Computed values

DFT (r2SCAN) run on CdGeP2 chalcopyrite finished: average linear CTE at 300 K = 5.443 ×10⁻⁶ K⁻¹, mode-averaged Grüneisen parameter at T = 300 K = 0.739, isobaric heat capacity at 300 K = 89.24 J/(mol K), S at 298.15 K = 119.56 J/(mol K) [lab value: linear thermal expansion coefficient = 3.2 10⁻⁶/K (300 K), standard entropy = 135.6 J/(mol K)]
PET-OMAD-S (machine-learned potential) run on SnPb3 (Pm-3m) finished: average linear CTE at 300 K = 30.94 ×10⁻⁶ K⁻¹, mode-averaged Grüneisen parameter at T = 300 K = 2.817, isobaric heat capacity at 300 K = 107.04 J/(mol K), S at 298.15 K = 248.92 J/(mol K)
DFT (PBEsol) run on half-Heusler CuMgSb (F-43m, no. 216) finished: average linear CTE at 300 K = 15.80 ×10⁻⁶ K⁻¹, mode-averaged Grüneisen parameter at T = 300 K = 1.756, isobaric heat capacity at 300 K = 73.02 J/(mol K), S at 298.15 K = 102.63 J/(mol K)
DFT (r2SCAN) run on AuPtNb6 (Pm-3, no. 200) finished: average linear CTE at 300 K = 6.887 ×10⁻⁶ K⁻¹, mode-averaged Grüneisen parameter at T = 300 K = 1.829, isobaric heat capacity at 300 K = 199.44 J/(mol K), S at 298.15 K = 295.76 J/(mol K)
DFT (PBEsol) run on thortveitite-type In2Si2O7 finished: average linear CTE at 300 K = 2.230 ×10⁻⁶ K⁻¹, mode-averaged Grüneisen parameter at T = 300 K = 0.448, isobaric heat capacity at 300 K = 189.5 J/(mol K), S at 298.15 K = 190.0 J/(mol K)
PET-OMAD-S (machine-learned potential) run on HfInN2 (P4/mmm) finished: average linear CTE at 300 K = 9.156 ×10⁻⁶ K⁻¹, mode-averaged Grüneisen parameter at T = 300 K = 1.976, isobaric heat capacity at 300 K = 85.24 J/(mol K), S at 298.15 K = 98.28 J/(mol K)
DFT (PBEsol) run on rock-salt GaN (Fm-3m) finished: average linear CTE at 300 K = 12.85 ×10⁻⁶ K⁻¹, mode-averaged Grüneisen parameter at T = 300 K = 2.513, isobaric heat capacity at 300 K = 41.48 J/(mol K), S at 298.15 K = 40.14 J/(mol K) [lab value: GaN (P63mc): heat capacity = 35.4 J/(mol K) (single crystal, 298 K, DSC), standard entropy = 36.5 J/(mol K) (powder, 298 K, heat-capacity calorimetry); GaN (hexagonal, P63mc): linear thermal expansion coefficient = 5.59 10⁻⁶/K]
DFT (PBEsol) run on GaBP2 (Cm, no. 8) finished: average linear CTE at 300 K = 3.770 ×10⁻⁶ K⁻¹, mode-averaged Grüneisen parameter at T = 300 K = 0.630, isobaric heat capacity at 300 K = 76.56 J/(mol K), S at 298.15 K = 74.80 J/(mol K)
DFT (PBEsol) run on TiHf2SiO8 (I-4m2, no. 119) finished: average linear CTE at 300 K = 2.536 ×10⁻⁶ K⁻¹, mode-averaged Grüneisen parameter at T = 300 K = 0.642, isobaric heat capacity at 300 K = 214.1 J/(mol K), S at 298.15 K = 212.9 J/(mol K)
DFT (PBEsol) run on PdTe2 (P-3m1, no. 164) finished: average linear CTE at 300 K = 11.56 ×10⁻⁶ K⁻¹, mode-averaged Grüneisen parameter at T = 300 K = 1.385, isobaric heat capacity at 300 K = 74.64 J/(mol K), S at 298.15 K = 124.92 J/(mol K) [lab value: linear thermal expansion coefficient = 12 10⁻⁶/K (Cd(OH)2 (C6) type, along a, 293 to 847 K, high-temperature X-ray diffraction), heat capacity = 18.31 cal/(mol K) (298 K), standard entropy = 126.6 J/(mol K) (merenskyite, 298.15 K)]
PET-OMAD-S (machine-learned potential) run on alpha-SrSi2 finished: average linear CTE at 300 K = 9.168 ×10⁻⁶ K⁻¹, mode-averaged Grüneisen parameter at T = 300 K = 0.978, isobaric heat capacity at 300 K = 67.95 J/(mol K), S at 298.15 K = 89.76 J/(mol K)
PET-OMAD-S (machine-learned potential) run on CdCN2 (R-3m, no. 166) finished: average linear CTE at 300 K = 9.418 ×10⁻⁶ K⁻¹, mode-averaged Grüneisen parameter at T = 300 K = 1.077, isobaric heat capacity at 300 K = 71.28 J/(mol K), S at 298.15 K = 86.80 J/(mol K)
DFT (PBEsol) run on AgCu3Sc4 (Im-3m, no. 229) finished: average linear CTE at 300 K = 14.00 ×10⁻⁶ K⁻¹, mode-averaged Grüneisen parameter at T = 300 K = 1.725, isobaric heat capacity at 300 K = 199.84 J/(mol K), S at 298.15 K = 310.72 J/(mol K)
DFT (PBEsol) run on Nb3Ir (Pm-3n) finished: average linear CTE at 300 K = 5.404 ×10⁻⁶ K⁻¹, mode-averaged Grüneisen parameter at T = 300 K = 1.631, isobaric heat capacity at 300 K = 97.00 J/(mol K), S at 298.15 K = 132.56 J/(mol K)
PET-OMAD-S (machine-learned potential) run on 3C-GeC finished: average linear CTE at 300 K = 3.657 ×10⁻⁶ K⁻¹, mode-averaged Grüneisen parameter at T = 300 K = 0.841, isobaric heat capacity at 300 K = 33.28 J/(mol K), S at 298.15 K = 29.28 J/(mol K)
DFT (PBEsol) run on CaF2-type CoSi2 finished: average linear CTE at 300 K = 8.073 ×10⁻⁶ K⁻¹, mode-averaged Grüneisen parameter at T = 300 K = 1.676, isobaric heat capacity at 300 K = 64.62 J/(mol K), S at 298.15 K = 60.75 J/(mol K) [lab value: linear thermal expansion coefficient = 10.04 10⁻⁶/K, heat capacity = 65.47 J/(mol K) (298.15 K), standard entropy = 15.3 cal/(mol K) (CaF2 type, 298 K)]
DFT (PBEsol) run on hcp Na finished: average linear CTE at 300 K = 52.06 ×10⁻⁶ K⁻¹, mode-averaged Grüneisen parameter at T = 300 K = 1.100, isobaric heat capacity at 300 K = 26.14 J/(mol K), S at 298.15 K = 48.04 J/(mol K) [lab value: Na (Im-3m): Grüneisen parameter = 1.25 (293 K, from expansion), standard entropy = 12.2 cal/(mol K) (298 K, heat capacity integration); Na (bcc): linear thermal expansion coefficient = 72 10⁻⁶/K (mean value, mostly over 0-100 C); Na (β, Im-3m): heat capacity = 28.2 J/(mol K) (298 K)]
DFT (PBEsol) run on sulvanite-type VCu3Te4 (P-43m, no. 215) finished: average linear CTE at 300 K = 10.72 ×10⁻⁶ K⁻¹, mode-averaged Grüneisen parameter at T = 300 K = 0.700, isobaric heat capacity at 300 K = 190.72 J/(mol K), S at 298.15 K = 303.36 J/(mol K)
PET-OMAD-S (machine-learned potential) run on Pb6LaCa (Fm-3m, no. 225) finished: average linear CTE at 300 K = 24.54 ×10⁻⁶ K⁻¹, mode-averaged Grüneisen parameter at T = 300 K = 2.149, isobaric heat capacity at 300 K = 206.88 J/(mol K), S at 298.15 K = 442.64 J/(mol K)
DFT (PBEsol) run on wurtzite GaP (P63mc, no. 186) finished: average linear CTE at 300 K = 4.549 ×10⁻⁶ K⁻¹, mode-averaged Grüneisen parameter at T = 300 K = 0.623, isobaric heat capacity at 300 K = 43.76 J/(mol K), S at 298.15 K = 53.04 J/(mol K) [lab value: GaP (F-43m): Grüneisen parameter = 0.76 (high-temperature value, thermal expansion); GaP (cubic, F-43m): standard entropy = 52.3 J/(mol K) (298 K); GaP (zincblende, F-43m): linear thermal expansion coefficient = 5.3 10⁻⁶/K (300 K), heat capacity = 43.903 J/(mol K) (300 K)]
PET-OMAD-S (machine-learned potential) run on 3R-AlCuO2 finished: average linear CTE at 300 K = 6.533 ×10⁻⁶ K⁻¹, mode-averaged Grüneisen parameter at T = 300 K = 1.126, isobaric heat capacity at 300 K = 71.92 J/(mol K), S at 298.15 K = 67.88 J/(mol K) [lab value: linear thermal expansion coefficient = 11 10⁻⁶/K (delafossite, along a), standard entropy = 67 J/(mol K) (298 K)]
DFT (PBEsol) run on CsCl-type TlMg finished: average linear CTE at 300 K = 28.51 ×10⁻⁶ K⁻¹, mode-averaged Grüneisen parameter at T = 300 K = 1.962, isobaric heat capacity at 300 K = 51.72 J/(mol K), S at 298.15 K = 97.32 J/(mol K)
PET-OMAD-S (machine-learned potential) run on AlB2 (P6/mmm) finished: average linear CTE at 300 K = 11.82 ×10⁻⁶ K⁻¹, mode-averaged Grüneisen parameter at T = 300 K = 2.032, isobaric heat capacity at 300 K = 48.90 J/(mol K), S at 298.15 K = 35.31 J/(mol K) [lab value: heat capacity = 43.64 J/(mol K) (298.15 K), standard entropy = 34.73 J/(mol K) (298.15 K)]
DFT (PBEsol) run on Sc3SnC (Pm-3m) finished: average linear CTE at 300 K = 8.203 ×10⁻⁶ K⁻¹, mode-averaged Grüneisen parameter at T = 300 K = 1.337, isobaric heat capacity at 300 K = 110.25 J/(mol K), S at 298.15 K = 128.50 J/(mol K)
PET-OMAD-S (machine-learned potential) run on Cd2CaC3N6 (C2/m, no. 12) finished: average linear CTE at 300 K = 10.14 ×10⁻⁶ K⁻¹, mode-averaged Grüneisen parameter at T = 300 K = 1.077, isobaric heat capacity at 300 K = 212.2 J/(mol K), S at 298.15 K = 248.5 J/(mol K)
PET-OMAD-S (machine-learned potential) run on AlTiN2 (P4/mmm, no. 123) finished: average linear CTE at 300 K = 5.521 ×10⁻⁶ K⁻¹, mode-averaged Grüneisen parameter at T = 300 K = 1.149, isobaric heat capacity at 300 K = 71.12 J/(mol K), S at 298.15 K = 52.28 J/(mol K)
DFT (PBEsol) run on wakefieldite (VYO4) finished: average linear CTE at 300 K = 3.812 ×10⁻⁶ K⁻¹, mode-averaged Grüneisen parameter at T = 300 K = 0.664, isobaric heat capacity at 300 K = 111.72 J/(mol K), S at 298.15 K = 115.50 J/(mol K) [lab value: linear thermal expansion coefficient = 7.3 10⁻⁶/K, heat capacity = 104 J/(mol K) (single crystal, 300 K)]
DFT (r2SCAN) run on Mo2CaSrO8 (I-4, no. 82) finished: average linear CTE at 300 K = 12.04 ×10⁻⁶ K⁻¹, mode-averaged Grüneisen parameter at T = 300 K = 1.249, isobaric heat capacity at 300 K = 229.9 J/(mol K), S at 298.15 K = 253.1 J/(mol K)
DFT-LDA run on rock-salt KCl finished: average linear CTE at 300 K = 29.59 ×10⁻⁶ K⁻¹, mode-averaged Grüneisen parameter at T = 300 K = 1.527, isobaric heat capacity at 300 K = 50.18 J/(mol K), S at 298.15 K = 78.00 J/(mol K) [lab value: linear thermal expansion coefficient = 36 10⁻⁶/K (293 to 333 K), Grüneisen parameter = 1.54 (298 K, from expansion), heat capacity = 51.3 J/(mol K) (298.15 K, evaluated compilation), standard entropy = 82.6 J/(mol K) (298.15 K, evaluated compilation)]
DFT (PBEsol) run on rock-salt PbTe (Fm-3m, no. 225) finished: average linear CTE at 300 K = 18.64 ×10⁻⁶ K⁻¹, mode-averaged Grüneisen parameter at T = 300 K = 2.076, isobaric heat capacity at 300 K = 51.10 J/(mol K), S at 298.15 K = 109.20 J/(mol K) [lab value: linear thermal expansion coefficient = 19.8 10⁻⁶/K (cubic, 300 K), Grüneisen parameter = 2.03 (rocksalt, X-ray diffraction), heat capacity = 50.5 J/(mol K) (298 K), standard entropy = 110 J/(mol K) (298 K)]
DFT (PBEsol) run on strontiofluorite (SrF2) finished: average linear CTE at 300 K = 17.67 ×10⁻⁶ K⁻¹, mode-averaged Grüneisen parameter at T = 300 K = 1.663, isobaric heat capacity at 300 K = 69.75 J/(mol K), S at 298.15 K = 81.87 J/(mol K) [lab value: linear thermal expansion coefficient = 17.9 10⁻⁶/K (fluorite, 293 K), Grüneisen parameter = 1.62 (CaF2 structure, thermodynamic), heat capacity = 70.2 J/(mol K) (300 K), standard entropy = 82.1 J/(mol K) (298 K)]
PET-OMAD-S (machine-learned potential) run on Nb3TaAs4 (C2, no. 5) finished: average linear CTE at 300 K = 7.237 ×10⁻⁶ K⁻¹, mode-averaged Grüneisen parameter at T = 300 K = 1.544, isobaric heat capacity at 300 K = 186.48 J/(mol K), S at 298.15 K = 234.80 J/(mol K)